Calculations on Ba2AgAs (space group Fm-3m) with r2SCAN+rVV10 yield a mean electron mass of 0.16 m_e.
Calculations on the Sc3Rh4Cu(0001) surface (space group R-3m) (terminated by a half-occupied layer of Cu over Rh) with r2SCAN yield an outer atoms move out from slab middle (Cu) of -0.23 Å.
Calculations on Rh2CdGa (space group P4/mmm) with r2SCAN yield a resistivity times mean free path along worst axis of 17.2 ×10⁻¹⁶ Ω m².
Calculations on Ti4CoNi (space group P4/mmm) with r2SCAN yield a mean Bader basin volume (Ti) of 12.4 Å³, a mean Bader basin volume (Co) of 17.8 Å³ and a mean Bader basin volume (Ni) of 17.8 Å³.
Calculations on hexagonal RbMnCl3 (space group P63/mmc) with HSE06 yield a sizes of the largest moments within atomic spheres (Mn) of 4.45 μB. In experiments on RbMnCl3 (phase not stated), the ordered moment is 3.9 μB (for Mn, 4.2 K, from (100)+(003)+(101) magnetic lines, neutron diffraction).
Calculations on Ca2TiNbN4 (space group P2/m) with r2SCAN yield a states at the Fermi level of 0.24 per eV per atom.
Calculations on iodine replacing selenium in HfSe3 (space group P21/m) (lattice site 2e (0.74, 0.25, 0.45), growth environment where the defect forms most readily) with r2SCAN+rVV10 with HSE06 band edges (remark: further charges may be stable) yield a formation energy with Fermi level in mid gap of 1.89 eV.
With HSE06, we obtain for Cr2GeO5 (space group C2/c) a computed band gap of 4.29 eV.
Calculations on Cu2HgSiS4 (space group Pmn21) with r2SCAN yield a computed band gap of 0.74 eV.
Calculations on BaAg2GaTe4 (space group I-42m) with r2SCAN+rVV10 yield a density of 6.24 g/cm³.
Calculations on Rb2KTcO4 (space group I-4) (at 7.5 GPa) with r2SCAN0 yield a computed smallest direct gap of 3.764 eV.
With PBEsol+DMFT, we obtain for B11 TiAu (space group P4/nmm) (ε_biax = -2% in the (001) plane) a largest lasting moment of a d shell in the paramagnet of 0.087 μB, a largest instantaneous moment of a d shell of 1.653 μB and a mass enhancement of the quasiparticles of 1.136.
Calculations on oxygen replacing fluorine in IrF3 (space group R-3c) with r2SCAN with HSE06 band edges yield a unpaired electrons (charge 0) of 1 and a unpaired electrons (charge -1) of 0.00.
With r2SCAN, we obtain for PdAuF6 (space group P21/c) an elastic constant (C44) of 3.0 GPa, an elastic constant (C55) of 5.4 GPa, an elastic constant (C66) of 38.8 GPa, an elastic constant (C15) of 0.3 GPa, an elastic constant (C25) of -3.4 GPa and an elastic constant (C35) of 3.3 GPa.
Calculations on CaMnCr4Se8 (space group F-43m) (uniaxial strain ε = -0.5% along [111]) with PET-OMat-S (machine-learned potential) yield a lowest optical phonon at the zone centre (negative if imaginary) of 74.35 cm⁻¹.
Calculations on amorphous In39Ga35Zn26 oxide with r2SCAN+rVV10 (remark: a learned potential made the glass) yield an electronic dielectric constant of 4.18 and a static dielectric constant of 14.9.
Calculations on Pnnm FeAs2(010) on Pbcn MgTe2O5(110) with r2SCAN+rVV10 with HSE06 band edges yield a valence offset (film less substrate) of -0.0577 eV and a conduction offset (film less substrate) of -2.01 eV.
Calculations on Sc3Ru2Pt (space group P-3m1) with r2SCAN (remark: metallic, and in good metals electrons carry most of the heat) yield a bulk over shear modulus of 2.16, a longitudinal sound speed of 5.35 km/s, a transverse sound speed of 2.86 km/s, a mean sound speed of 3.20 km/s, a Debye temperature of 373 K and a minimum lattice thermal conductivity of 0.95 W/(m K).
Calculations on NaC3H2O3N3·H2O (space group P-1) with r2SCAN+rVV10 shifted to the HSE06 gap yield a refractive index at 589 nm (at 28° from a) of 1.43, a refractive index at 589 nm (at 15° from b) of 1.75 and a refractive index at 589 nm (at 19° from c) of 1.83.
With r2SCAN+rVV10, we obtain for Zr2As5 (space group Cmcm) a plasma frequency of 4.05 eV, a rms Fermi velocity of 5.80 ×10⁵ m/s, a resistivity times mean free path of 20.1 ×10⁻¹⁶ Ω m², a lowest plasma frequency of 1.19 eV, a highest plasma frequency of 4.92 eV and a resistivity times mean free path along best axis of 13.7 ×10⁻¹⁶ Ω m².
Calculations on Ba2InO3F (space group P4/nmm) with r2SCAN yield a computed band gap of 2.83 eV. Experimentally, it has a band gap of 4.28 eV (powder, diffuse reflectance).
With r2SCAN, we obtain for Y2Ru3Si5 (space group P4/mnc) a states at the Fermi level of 0.24 per eV per atom.
With r2SCAN, we obtain for orthorhombic perovskite MgTiO3 (space group Pnma) a volume of 9.8 Å³/atom. Experimentally, MgTiO3 (R-3) has a volume of 10.26 Å³/atom (diffraction).
Calculations on R-3 Zn2SiO4(12-3-1) grown on R-3m SnSb2Te4(0001), coincidence cell 2 with r2SCAN+rVV10 yield a work of separation of 0.437 J/m², a shortest distance across of 2.57 Å and an interface dipole of 0.922 eV.
Calculations on Fr2KPuBr6 (space group Fm-3m) with r2SCAN+rVV10 yield an energy above hull of 12 meV/atom, a density of 4.88 g/cm³ and a formation energy with spin-orbit coupling of -1.979 eV/atom.
Calculations on ZnHgGe2P3As (space group P1) with PBEsol yield a volume of 21.6 Å³/atom.
Calculations on Ca2PbO4 (space group Pbam) with r2SCAN yield a strongest infrared line of 311 cm-1, a strongest infrared line's intensity of 1639 km/mol, a total infrared intensity of 4604 km/mol and a highest polar longitudinal frequency of 580 cm-1.
Calculations on Y3Ni2Rh2Si4 (space group Immm) with r2SCAN yield a states at the Fermi level per eV per atom of its element (Y 4d) of 0.59, a states at the Fermi level per eV per atom of its element (Ni 3d) of 0.41, a states at the Fermi level per eV per atom of its element (Rh 4d) of 0.22 and a states at the Fermi level per eV per atom of its element (Si 3p) of 0.29.
Calculations on SrO2 (space group C2/c) (ε_biax = -0.75% in the (001) plane) with PBEsol yield a lowest optical phonon at the zone centre (negative if imaginary) of 106.8 cm⁻¹, a mean lattice thermal conductivity at 300 K of 4.504 W/(m K) and a mean lattice thermal conductivity at 300 K with a single isotope of each element of 4.512 W/(m K).
Calculations on a (100)-oriented surface of manganosite (MnO) (terminated by MnO over MnO, from the bulk band edges) with r2SCAN+U yield a surface ionization energy of 4.26 eV.
With r2SCAN, we obtain for arsenopyrite-type RuAsS (at 600 kelvin) a frequency below which heat is carried (50%) of 95 cm-1 and a frequency below which heat is carried (90%) of 169 cm-1.
Calculations on Ba5Mg4Au4 (space group I4/m) with r2SCAN yield a states at Fermi level with spin-orbit coupling of 0.72 per eV per atom.